DFT results

r²SCAN+rVV10 gives the (11-20) surface of B4 zinc(II) oxide a surface energy of 1.36 J/m².
DFT (r2SCAN) predicts that KLi2Bi (space group Pmmn) has a density of 3.74 g/cm³, an energy above competing phases of -19 meV/atom and a cohesive energy of 2.18 eV/atom.
DFT (PBE) gives Hf2TiCo3Ge2Si (space group Pm) (remark: doubtful) a largest spin moment on one atom of 0.354 μB.
hybrid DFT (HSE06) predicts that cupric sulfide (space group P63/mmc) has a calculated band gap of 0.00 eV.
PET-OMat-S+D3(BJ) (machine-learned potential) gives SrMg2Sb2 (space group P-3m1) (biaxially strained by -2% in the (0001) plane) a volume of 28.7 Å³ per atom. Experimentally, unstrained SrMg2Sb2 (P-3m1) has a volume of 29.96 Å³/atom (diffraction).
r²SCAN+U gives BiCrTeO6 (space group P-31c) a largest atomic moment of 2.42 μB, a magnetisation of 0.00 T and a lead of parallel spins over the best other order of -6 meV per magnetic atom.
LAK gives KMg2Zn2P3 (space group R-3m) a density of 2.96 g/cm³ and an energy above competing phases of -35 meV/atom.
PBEsol, from the optical spectrum predicts that MgSn (space group P4/mmm) (wavelength: 532, thickness: 10) has a plasma energy of the free electrons of 9.81 eV.
PET-OMAD-S (machine-learned potential) predicts that marcasite iron disulphide (at a pressure of 15 GPa) has a mean lattice thermal conductivity at 300 K of 104.6 W/(m K) and a mean lattice thermal conductivity at 300 K with a single isotope of each element of 112.6 W/(m K). As measured, FeS2 (pyrite, Pa-3) at ambient pressure has a thermal conductivity of 37.9 W/(m K) (273 K).
DFT (PBEsol) gives ThPt4Ge12 (space group Im-3) a mean linear thermal expansion at 300 K in the full quasi-harmonic approximation by PBEsol of 10.3 10⁻⁶/K and a share of the other modes' expansion at 300 K that stiffening modes cancel, by PBEsol of 0.0 %.
DFT (r2SCAN) gives cryolite-type Na3CuF6 a density of 3.43 g/cm³, an energy above competing phases of -60 meV/atom and a cohesive energy of 3.77 eV/atom.
DFT (r2SCAN) predicts that TaGe (space group P63/mmc) (P = 4 GPa, initial structure: wurtzite) has a calculated band gap of 0.00 eV.
r²SCAN+rVV10 gives Cs2NaP7 (space group Cc) a net magnetic moment of 0.00 μB per atom.
DFT (r2SCAN) predicts that rubidium uranate (space group I4/mmm) (temperature: 300) has a lattice thermal conductivity in its best direction at 300 K by the Boltzmann equation in r2SCAN of 4.32 W/(m K), a lattice thermal conductivity in its worst direction at 300 K by the Boltzmann equation in r2SCAN of 1.82 W/(m K), a ratio of the best direction's lattice thermal conductivity to the worst's at 300 K by the Boltzmann equation in r2SCAN of 2.37, a mean lattice thermal conductivity with one isotope of each element at 300 K by the Boltzmann equation in r2SCAN of 3.50 W/(m K), a mean width of the phonons, as a share of their frequency, in r2SCAN at 300 K of 3.4 % and a share of the lattice thermal conductivity that is tunnelling between modes in r2SCAN at 300 K of 6 %.
PET-MAD-S 1.6 (machine-learned potential) predicts that ordered In0.5Al0.5N (space group P3m1) has a mean lattice thermal conductivity at 300 K of 63.42 W/(m K), a lattice thermal conductivity across the c axis at 300 K of 77.24 W/(m K), a lattice thermal conductivity along the c axis at 300 K of 35.77 W/(m K) and a mean lattice thermal conductivity at 300 K with a single isotope of each element of 63.81 W/(m K).
PBE linear response, mean field predicts that Sc2MnGa6 (space group Fm-3m) (transition: Curie) has a mean-field Curie temperature by linear response of 678 K.
DFT (PBEsol) predicts that ThNiAl (space group P-62m) has a density of 9.34 g/cm³ and a states at Fermi level of 0.41 per eV per atom.
DFT (PBEsol) predicts that K3OI (space group Pm-3m) (at 2 GPa) has a lowest optical phonon at the zone centre (negative if imaginary) of 79.74 cm⁻¹, a mean lattice thermal conductivity at 300 K of 1.069 W/(m K) and a mean lattice thermal conductivity at 300 K with a single isotope of each element of 1.073 W/(m K).
optB86b-vdW gives PdBrF (space group P2/c) a density of 5.53 g/cm³ and an energy above competing phases of 27 meV/atom.
PBE+D3(BJ) predicts that an isolated sheet of Bi2SSeTe (space group R3m) (1L) has a cleavage energy of 0.43 J/m².
DFT (r2SCAN) predicts that alpha-tin(II) selenide has a formation energy of -0.43 eV per atom. When it is measured, the formation enthalpy is -21.7 kcal/mol (298 K, hot-zone calorimetry).
PET-OMAD-S (machine-learned potential) predicts that Ti2MoAl5 (space group P4/mmm) has an elastic constant C44 of 91.10 GPa and a Poisson's ratio (Hill average) of 0.267.
time-dependent LDA gives BaP8 (space group C2/m) a main peak of electron energy loss by TDDFT of 19.5 eV.
PET-OMat-S (machine-learned potential) predicts that ZrScN2 (space group Pmmn) (2:2 superlattice) has a volume of 11.8 Å³ per atom.
r²SCAN+rVV10 predicts that Na2PtCl6 (space group Fm-3m) has a formation energy of -1.30 eV per atom. In the lab, Na2PtCl6 (phase not stated) shows a formation enthalpy of -273.6 kcal/mol (298 K).
MACE-MPA-0 (machine-learned potential) predicts that YScTa2O8 (space group P2) (+2% [010] uniaxial strain, lateral dimensions fixed) has an energy relative to the unstrained cell of 3.023 meV/atom and a uniaxial stress, positive in tension of 3.839 GPa.
DFT (r2SCAN) gives Co2FeGa (space group Fm-3m) a formation energy of -0.25 eV per atom. In experiments on it, the formation enthalpy is -103.2 kJ/mol (powder, 298 K, high-temperature direct synthesis calorimetry).
DFT (r2SCAN) gives ScNbGaC (space group P63mc) a volume of 15.4 Å³ per atom.
hybrid DFT (HSE06) gives RbCuS (space group P63/mmc) a calculated band gap of 1.49 eV.
DFT (r2SCAN) gives BaLaAl4 (space group F-43m) a formation energy of -0.36 eV per atom.
DFT (r2SCAN) gives CeOs2B2C (space group I4/mmm) a formation energy of -0.33 eV per atom.
DFT (PBEsol) gives L21 ScCu2Al a density of 5.729 g/cm³, a mean distance to the nearest neighbour of 2.656 Å, a lattice constant a of 6.133 Å and a mean distance from the Cu site to its 8 nearest neighbours of 2.656 Å. In the lab, it shows a = 6.199 Å.